Sr4CoPd3 (Amm2) / r²SCAN / volume 28 Å^3/atom
orthorhombic Ga3PAs2 (No. 71) / LDA / near-Fermi-level density of states (DOS, window half-width ≈ 0.2 eV) 0.498 states/eV per atom
BaPb3-type Al3Y, (01-12) facet, Al termination above Y and, on the other side, 2 Al termination above YAl / r²SCAN / surface energy averaged over both terminations 1.26 J/m² / mean tensile surface stress averaged over in-plane directions 1.4 N/m
orthorhombic intermetallic VPdAu (No. 59), superlattice, 2/2 stacking / SevenNet-l3i5 (machine-learned potential) / bulk modulus B 182 GPa
rhombohedral potassium beryllium tin fluoride K2Be2SnF8 (No. 166) / r²SCAN / E_hull 19 meV/atom / E_coh per atom 4.65 eV/atom / density ρ 3.58 g/cm3 / formation energy with SOC -3.137 eV/atom
orthorhombic silver nickel fluoride AgNiF3 (No. 63), (001) facet, a half-occupied layer of AgF termination above F, from the bulk band edges / HSE06 / surface ionisation energy 8.0 eV
orthorhombic intermetallic Mg3Ag3Zn2 (No. 71) / r²SCAN / 4d-projected local density of states at the Fermi level per eV per silver atom 0.023 / 3d-projected local density of states at the Fermi level per eV per zinc atom 0.004
hexagonal terbium nickel boride TbNi4B (No. 191) / r²SCAN / Drude plasma frequency 3.6 eV / root-mean-square Fermi velocity 0.42 ×10⁶ m/s / Fermi-level density of states g(EF) summed over spin 0.36 per eV per atom / electron–phonon coupling constant λ 0.23 / electron-phonon coupling parameter for transport 0.22 / phonon energy ħω where cumulative λtr(ω) reaches λtr/2 16 meV
rhombohedral intermetallic CaNiCu2 (No. 160) / r²SCAN / Ni quadrupolar coupling constant CQ (absolute value) 11.6 MHz / frequency of the uppermost Ni NQR line 5.81 MHz
trigonal barium aluminum rhodium oxide BaAlRhO4 (No. 143) / r²SCAN / volume 16 Å^3/atom
monoclinic rhodium tin telluride RhSnTe (No. 14) / HSE06+SOC / undoped σ/τ along the least conducting axis at 300 K 6.6e-05 ×10¹⁸ per Ω m s / undoped σ/τ along the least conducting axis at 600 K 0.044 ×10¹⁸ per Ω m s / undoped σ/τ along the least conducting axis at 900 K 0.53 ×10¹⁸ per Ω m s
orthorhombic tin vanadium oxide SnVO4 (No. 65), at 300 kelvin / r²SCAN+U / wavenumber below which modes carry 50% of the heat in a polycrystal with 100 nm grains 151 1/cm / wavenumber below which modes carry 90% of the heat in a polycrystal with 100 nm grains 325 1/cm
monoclinic Sr2S2O7 (No. 8), at 300 kelvin / r²SCAN / lattice thermal conductivity along [010] 1.8 W/mK
trigonal strontium niobium vanadium oxide SrNbV2O8 (No. 164) / r²SCAN+U / 4d-projected electron count per Nb site in the occupied bands 2.6 / band center ε_4d − EF of occupied Nb states -6.39 eV / 3d-projected electron count per V site in the occupied bands 3.0 / band center ε_3d − EF of occupied V states -5.82 eV / 2p-projected electron count per O site in the occupied bands 4.9 / band center ε_2p − EF of occupied O states -5.20 eV
hexagonal intermetallic La3Mg3Pd2Pt (No. 189) / r²SCAN / Mg quadrupolar coupling constant CQ (absolute value) 4.37 MHz / frequency of the uppermost Mg NQR line 1.30 MHz / Vzz(Pd) 9.98 ×10²¹ V/m² / EFG asymmetry parameter η at the Pd site 0.00 / Pd quadrupolar coupling constant CQ (absolute value) 159 MHz / frequency of the uppermost Pd NQR line 47.8 MHz
NaCl-type RaS / r²SCAN / absorption length at 30.4 nm (TDDFT) 176.8 nm / absorption length at 58.4 nm (TDDFT) 8.4 nm / reflectivity at 30.4 nm (TDDFT) 0.21 % / reflectivity at 58.4 nm (TDDFT) 12.9 %
trigonal rubidium calcium chromium chloride RbCaCrCl6 (No. 163) / r²SCAN+U+rVV10 / electron density-of-states effective mass 16 m₀ / effective conduction band density of states (300 K) 1.6e+21 per cm³ / separation between the lowest conduction band and the next one of the same spin 0.00 eV / separation between Ec↑ and Ec↓ 1.32 eV / hole effective mass mp* 14 m₀ / density of states effective mass of holes 10 m₀
KAg2HfCl8 (P-1) / r²SCAN+rVV10 / density of states at the Fermi level 0.14 per eV per atom
trigonal lithium strontium zinc fluoride LiSrZnF6 (No. 149) / WC / lowest zone-center optical phonon frequency (negative if imaginary) 51.53 1/cm
bcc Cr, biaxial ε∥ = +0.5%, (001) plane / PBEsol / theoretical energy band gap 0.0 eV [experimental value: unstrained Cr (Im-3m): band gap = 0 eV (a metal, no gap)]
Pnma ThS2(001) on P63/mmc MoTe2(0001) / r²SCAN+rVV10 with HSE06 band edges / ΔEv (ThS2 relative to MoTe2) 0.0949 eV / ΔEc (ThS2 relative to MoTe2) 0.534 eV
triclinic thallium neptunium bromide TlNp2Br8 (No. 2) / r²SCAN+rVV10 / E_f -1.6 eV/atom
β-SrCN2, (10-10) facet, 6.8 Å slab / r²SCAN / surface energy 0.9 J/m²
SrVCoP2 (I-4m2) / r²SCAN (remark: metallic, and in good metals electrons carry most of the heat) / ratio of bulk modulus to shear modulus 1.97 / compressional wave velocity 5.31 km/s / S-wave velocity VS 2.92 km/s / average acoustic velocity 3.26 km/s / θ_Debye 371 K / minimum lattice thermal conductivity κ_min 0.91 W/mK